Calculated properties

[r²SCAN] cubic Al12Cu12Li5 in I-43m: spin polarisation of the current, negative for the minority spin = 0.00 %, lowest plasma frequency of any direction = 3.42 eV, highest plasma frequency of any direction = 3.42 eV, resistivity times mean free path = 19.4 10⁻¹⁶ Ω m², resistivity times mean free path, along the best axis = 19.4 10⁻¹⁶ Ω m², resistivity times mean free path, along the worst axis = 19.4 10⁻¹⁶ Ω m²
[r²SCAN] orthorhombic Hg3AgNb6 in Amm2: volume = 18.8 Å³/atom
[r²SCAN+rVV10] monoclinic AgBa8N2 in C2/m: magnetisation = 0.012 T, spin polarisation at Fermi level = 20 %
[r²SCAN] monoclinic Ga5Cu2Mg4 in P2/m: formation energy = -0.12 eV/atom
[r²SCAN with hybrid band edges] a-P2O5/SiGe gate stack (remark: a learned potential made the glass; this method failed its lab check): electron barrier = 3.925 eV, hole barrier = 4.102 eV
[r²SCAN] MnFeAs2 in Pmc21: density = 7.11 g/cm³, energy above competing phases = 52 meV/atom, cohesive energy = 3.63 eV/atom, states at Fermi level = 0.40 per eV per atom
[r²SCAN] CaMg(PO4)F in C2/c: quadrupole coupling size (Mg) = 9.59 MHz, highest NQR line (Mg) = 2.82 MHz, field gradient Vzz (P) = -0.50 ×10²¹ V/m², field gradient's asymmetry (P) = 0.46, field gradient Vzz (F) = -3.54 ×10²¹ V/m², field gradient's asymmetry (F) = 0.59
[PBEsol + SOC] OsB2 in P63/mmc: plasma energy = 3.5 eV, root mean square Fermi speed = 0.38 ×10⁶ m/s, states of both spins at Fermi level = 0.28 per eV per atom, electron phonon coupling lambda = 0.52, transport electron phonon coupling = 0.53, phonon energy below which half of the transport coupling lies = 17 meV; vs experimental value: OsB2 (Pmmn): electron–phonon coupling constant 0.5 (by McMillan's formula, inverted McMillan formula)
[HSE] CaPbMnBr6 in P-31c: sizes of the largest moments within atomic spheres (Mn) = 4.56 μB
[HSE] monoclinic ZrO2 in P21/c, Mg on Zr's site next to Ti on Zr's site (remark: the host may rearrange around Mg_Zr–Ti_Zr(+1); the host may rearrange around Mg_Zr(+1)): binding energy (positive if they attract) (Mg_Zr(+1) + Ti_Zr(0) → Mg_Zr–Ti_Zr(+1)) = -0.09 eV
[r²SCAN] Sc4Ru3Ga in R-3m: interband ε2 (3 eV) = 13, interband ε2 (5 eV) = 11
[r²SCAN] tetragonal PdAgTl2F6 in I4/m: volume = 16.3 Å³/atom
[r²SCAN] tetragonal ZnRh2Sc in P4/mmm: volume = 14.7 Å³/atom
[r²SCAN] orthorhombic WZrHf2N6 in Pmm2: shear modulus = 121 GPa, Young's modulus = 317 GPa
[r²SCAN+rVV10] monoclinic Rb4As2Se5 in Cm: electron mass (along b) = 0.60 m_e, electron mass (at 18° from [101]) = 0.98 m_e, electron mass (at 8° from [10−1]) = 3.0 m_e
[r²SCAN+rVV10] F-43m InP(100) on Pm-3m SrTiO3(100): work of separation = 0.788 J/m², shortest distance across = 2.25 Å, interface dipole = 0.863 eV